We ran PBEsol on TiNi2Sn (Fm-3m) and found that its enthalpy of formation is -0.50 eV/atom. Measurements on it find a formation enthalpy of -187 kJ/mol (298 K, direct reaction calorimetry).
We ran PBEsol on Zr2PPo (#166) and found that its enthalpy of formation is -1.06 eV/atom.
When NaNb3O4 (#115) is calculated with r2SCAN, the enthalpy of formation is -1.77 eV/atom.
When artroeite (PbAl(OH)2F3) is calculated with r2SCAN+rVV10, the enthalpy of formation is -2.47 eV/atom.
We ran r2SCAN on Ag2CuVTe4 (#111) and found that its enthalpy of formation is -0.24 eV/atom.
When SrIn2C4 (#191) is calculated with r2SCAN+rVV10, the enthalpy of formation is -0.17 eV/atom.
When BiI3 (bismuth triiodide) (#84) is calculated with PBE, the enthalpy of formation is -0.25 eV/atom. Experimentally, BiI3 (R-3) has a formation enthalpy of -150 kJ/mol (298 K).
We ran r2SCAN+rVV10 on PtHf2N2Br4 (#12) and found that its enthalpy of formation is -1.36 eV/atom.
We ran PBE on VNb2N3 (#187) and found that its enthalpy of formation is -1.12 eV/atom.
When Zr5Nb3Cd3Al3 (#25) is calculated with r2SCAN, the enthalpy of formation is -0.24 eV/atom.
When Ta2MoN3 (P-62m) is calculated with PBEsol, the enthalpy of formation is -1.06 eV/atom.
We ran r2SCAN+rVV10 on LiCaCo(OH)6 (#1) and found that its enthalpy of formation is -1.55 eV/atom.
We ran r2SCAN on VOsSi (Pnma) and found that its enthalpy of formation is -0.47 eV/atom.
When NbP (Cmcm) is calculated with PBE, the enthalpy of formation is -0.77 eV/atom.
When Li2Pd2Sb (#166) is calculated with PBE, the enthalpy of formation is -0.57 eV/atom.
We ran r2SCAN on GdYCo4B4 (#123) and found that its enthalpy of formation is -0.50 eV/atom.